Calculated properties

We ran DFT (r2SCAN) on rhombohedral NaLiB₂O₃F₂ (R32) and found that its net spin moment is 0.00 μB per atom.

When rhombohedral Hf₂TiB₆ (R3̄m) is calculated with PET-OMAD-S (machine-learned potential), the isotropic aggregate VS is 4.839 km/s and the θD from elastic constants is 751.1 K.

We ran DFT (r2SCAN) on La2C2I (C2/c) and found that its theoretical density is 5.90 g cm⁻³, its formation energy with respect to competing phases is 36 meV per atom, its cohesive energy of the solid is 5.74 eV/atom and its density of states at the Fermi energy is 0.42 per eV per atom.

When L12 PdAu₃ (Pm3̄m) is calculated with isotropic Eliashberg theory in PBEsol, the superconducting critical temperature Tc from the isotropic Eliashberg equations is 0.0 K.

When Ti2ZrC3 (I4/mmm) is calculated with DFT (PBEsol), the bulk modulus B0 is 247 GPa.

When hexagonal CaPbCdCl₆ (P6̄) is calculated with a fit to the RPA's screening (on r2SCAN's bands), the screening parameter μ is 1.32 Å⁻¹.

When tetragonal Li₂SiAs₂ (P4̄m2) is calculated with DFT (r2SCAN), the theoretical density is 3.47 g cm⁻³ and the cohesive energy of the solid is 3.06 eV/atom.

When BP:Be ([Be] = 10^17.3 cm⁻³, growth temperature 850 °C, anion share 0.6) is calculated with VASP (PBEsol with hybrid band edges), the log₁₀(p/cm⁻³) is 17.20, the acceptor level measured from the valence-band edge is 0.0792 eV and the supersaturation (μ − μ_sat) is -0.291 eV.

When triclinic Na₅LiSi₂O₇ (P1) is calculated with DFT (r2SCAN), the formation enthalpy is -2.40 eV/atom.

When α-aluminium oxide hydroxide is calculated with r2SCAN+rVV10, the theoretical density is 3.41 g cm⁻³, the formation energy with respect to competing phases is -23 meV per atom and the cohesive energy of the solid is 5.49 eV/atom. In the lab, AlO(OH) (Pnma) shows a density of 3.378 g/cm³ (diaspore, X-ray).

We ran DFT (r2SCAN) on Mn2Co4InSb (P4/mmm) and found that its theoretical density is 9.16 g cm⁻³ and its density of states at the Fermi energy is 0.43 per eV per atom.

When LaMg2Ag (F-43m) is calculated with DFT (r2SCAN), the cell volume per atom is 24.6 A^3/atom.

When orthorhombic BaGe (barium monogermanide) (Cmcm) (same cell size and shape as BaSi) is calculated with DFT (r2SCAN), the near-Fermi-level density of states (DOS, window half-width ≈ 0.2 eV) is 0.288 states/eV per atom.

We ran DFT (PBEsol) on zinc-blende ZnS (F-43m) (at 4.5 GPa) and found that its average electron effective mass is 0.18 m_0. When ZnS (zincblende, F-43m) at ambient pressure is measured, the electron mass is 0.34 m_e (average mass at zone centre).

We ran DFT (r2SCAN) on ZrNbB4 (P6/mmm) and found that its electrical resistivity due to phonon scattering at 300 K in the direction of highest conductivity, calculated with r²SCAN is 6.12 μΩ cm, its resistivity ratio of the least conductive to the most conductive direction at the r2SCAN level is 1.26, its electron-phonon resistivity at 77 K in the Ziman approximation is 0.40 μΩ cm, its r2SCAN phonon-limited TCR at 300 K is 0.49 % per K, its Drude momentum relaxation time at T = 300 K calculated with r²SCAN is 15.1 fs and its r2SCAN plasma frequency is 7.01 eV.

When Zr2FeAl3 (R-3m) is calculated with DFT (r2SCAN), the net spin moment is 0.28 μB per atom.

We ran r2SCAN+rVV10 on tetragonal ThSbTe (I4/mmm) and found that its formation enthalpy is -1.21 eV/atom.

When cubic Cu₂O (red copper oxide) (Pn3̄m) (ε_biax = +1% in the (001) plane) is calculated with DFT (PBEsol), the min. optical phonon freq. at Γ (imag. as negative) is 64.12 1/cm.

We ran DFT (r2SCAN) on monoclinic Ca₃MoO₆ (P2₁/c) and found that its cell volume per atom is 12.8 A^3/atom.

We ran DFT (r2SCAN) on SrCa2Zn3Pb3 (P3m1) and found that its bulk modulus B0 is 38 GPa.

We ran PBE0 on RbBeVO4 (F-43m) and found that its net spin moment is 0.00 μB per atom.

When In3Te4 (R-3m) is calculated with r2SCAN+rVV10, the solar absorptivity of a planar surface is 57 %, the −ε′/ε″ (1064 nm) is 0.00, the optical reflectivity at a wavelength of 1064 nm is 34 %, the visible light transmittance of a film 10 nm thick is 30 % and the polarization-dependent reflectance difference (1064 nm) is 28 points.

When SrLa3Bi2 (Immm) is calculated with SevenNet-0 (machine-learned potential), the cell volume per atom is 35.6 A^3/atom.

When NaZnSb (P4/nmm) (+2% biaxial strain in the (001) plane, other dimensions held) is calculated with DFT (PBEsol), the theoretical VBM–CBM gap is 0.00 eV.

When rock-salt magnesium monosulfide (Fm3̄m) is calculated with PBEsol on HSE06 bands with spin–orbit coupling, the directionally averaged electron mobility at 300 K is 138.4 cm² V⁻¹ s⁻¹.

We ran r2SCAN+U+rVV10 on VO2(M1) (P21/c) and found that its theoretical density is 4.68 g cm⁻³ and its formation energy with respect to competing phases is -19 meV per atom. In experiments on VO2 (P21/c), the density is 4.65 g/cm³ (monoclinic, X-ray density).

We ran r2SCAN+U on orthorhombic MnSnO₄ (Cmmm) and found that its theoretical density is 6.15 g cm⁻³ and its formation energy with respect to competing phases is 50 meV per atom.

We ran DFT (r2SCAN) on L10 PdAu and found that its basal-plane resistivity due to electron-phonon scattering at 300 K is 2.624 μΩ cm, its ρph(300 K) along c is 2.860 μΩ cm, its electron-phonon mass enhancement parameter λ is 0.127 and its electron mean free path λ (300 K) is 42.49 nm. Experimentally, PdAu (alloy, Fm-3m) has a resistivity of 23.53 μΩ cm (293 K, recommended value from a critical evaluation of measurements).

We ran r2SCAN+rVV10 on Li2SnGeS4 (Cm) and found that its formation energy with respect to competing phases is 16 meV per atom.

We ran PBEsol+D3 on rhombohedral GaAlO₃ (R3m) (ε_biax = +1.5% in the (0001) plane) and found that its theoretical minimum vertical band gap is 2.302 eV. In the lab, GaAlO3 (alloy, R-3c) shows a band gap of 6.45 eV (film, XPS energy-loss onset).

When Au (Fm-3m) is calculated with DFT (PBE), the near-Fermi-level density of states (DOS, window half-width ≈ 0.2 eV) is 0.281 states/eV per atom, the mean Fermi speed is 13.47 10⁵ m/s, the Hill shear modulus is 20.66 GPa, the Hill Young's modulus EH is 59.22 GPa, the elastic constant C11 is 163.0 GPa and the elastic constant C12 is 139.3 GPa. When Au (Fm-3m) is measured, the shear modulus is 27 GPa (fcc), the Young's modulus is 78 GPa (isotropic), the C11 is 192.3 GPa (fcc, 298 K) and the C12 is 157 GPa (fcc).

When hexagonal La₅Pb₃ (P6₃/mcm) is calculated with DFT (r2SCAN), the formation enthalpy is -0.75 eV/atom. When La5Pb3 (P63/mcm) is measured, the formation enthalpy is -577 kJ/mol (300 K, direct isoperibol calorimetry).